When MgHg2CdS4 in I-42m, #121 is calculated with r²SCAN+rVV10, the E_f is -0.70 eV per atom.
We ran r²SCAN on SrW6S8 in R-3 and found that its E_f is -0.83 eV per atom.
We ran r²SCAN+U on GdVO3 in P-1, #2 and found that its E_f is -3.07 eV per atom.
When NaCuGa2O4 in P-6m2 is calculated with MACE-MPA-0 (machine-learned potential), the E_f is -1.57 eV per atom.
When ReSn3S2Se6 in P3m1, #156 is calculated with r²SCAN+rVV10, the E_f is -0.33 eV per atom.
When Sc3CSeF in P21/m, #11 is calculated with r²SCAN, the E_f is -1.84 eV per atom.
We ran r²SCAN+rVV10 on SrAg2SnSe2S2 in C2 and found that its E_f is -0.84 eV per atom.
We ran r²SCAN on NpN2 in Fm-3m and found that its E_f is -1.15 eV per atom.
When VAg2 in C2/m is calculated with GGA-PBEsol, the E_f is 0.32 eV per atom.
When ZrSe2S in P21/m is calculated with r²SCAN+rVV10, the E_f is -1.33 eV per atom.
We ran r²SCAN on BaCuAl3 in I4mm, #107 and found that its E_f is -0.24 eV per atom.
When KAl7Si2F30 in C2/c, #15 is calculated with r²SCAN, the E_f is -3.71 eV per atom.
When Zr8Sn in I4/mmm, #139 is calculated with r²SCAN, the E_f is -0.15 eV per atom.
We ran r²SCAN on Pa9O2N14 in P-3, #147 and found that its E_f is -2.15 eV per atom.
When TiNbB4 in P6/mmm, #191 is calculated with r²SCAN, the E_f is -0.95 eV per atom.
When FePt6Cu in P4/mmm is calculated with r²SCAN, the E_f is -0.23 eV per atom.
We ran r²SCAN+rVV10 on SbSe2 in R-3m, #166 and found that its E_f is -0.18 eV per atom.
When Al5AsSb4 in I-4 is calculated with SevenNet-0+D3(BJ) (machine-learned potential), the E_f is -0.16 eV per atom.
When Pu3Ga in Pm-3m, #221 is calculated with PET-OMat-S (machine-learned potential) (remark: not the ground state), the E_f is -0.27 eV per atom. In experiments on it, the formation enthalpy is -158.2 kJ/mol (solution calorimetry).
We ran r²SCAN on BSb3N in P-3, #147 and found that its E_f is -0.55 eV per atom.
When Cu5AuGe in Cmmm, #65 is calculated with r²SCAN, the E_f is 0.08 eV per atom.
When CoSi2Bi in P4/nmm, #129 is calculated with r²SCAN+rVV10, the E_f is 0.05 eV per atom.
When MgHgTe2 in R3m, #160 is calculated with r²SCAN+rVV10, the E_f is -0.58 eV per atom.
When Rh4ZnAl3 in I4/mmm, #139 is calculated with r²SCAN, the E_f is -1.04 eV per atom.
When SrBiFeSnO6 in R3, #146 is calculated with HSE06 (remark: not the ground state), the E_f is -1.82 eV per atom.
When NaTiHg in P4/nmm, #129 is calculated with r²SCAN, the E_f is 0.10 eV per atom.
We ran r²SCAN on a random alloy of La0.5Gd1.5O3 in Ia-3 and found that its E_f is -3.70 eV per atom.
When LaSc3InN5 in P-3, #147 is calculated with r²SCAN, the E_f is -1.54 eV per atom.
When Ge7S3Se4 in R3m, #160 is calculated with PET-OMAD-S (machine-learned potential), the E_f is -0.26 eV per atom.
We ran r²SCAN on Y5RuSi2 in Pbam, #55 and found that its E_f is -0.61 eV per atom.
When CaLaTeSe in P4mm (2 + 2 superlattice) is calculated with HSE06, the E_f is -1.94 eV per atom.
We ran r²SCAN+SOC on Pd3Te in I-4 and found that its E_f is -0.23 eV per atom.